The electron affinity of the uranium atom is 0.31 eV.